Simulation summary

* ordered Ca₅Ge₂.₂₅Si₀.₇₅O₁₁ in P1, no. 1: a hybrid's calculation of manganese's light (HSE06 ΔSCF on r²SCAN+U's structure, scaled to measurement) energy of Mn²⁺'s emission 2.134 eV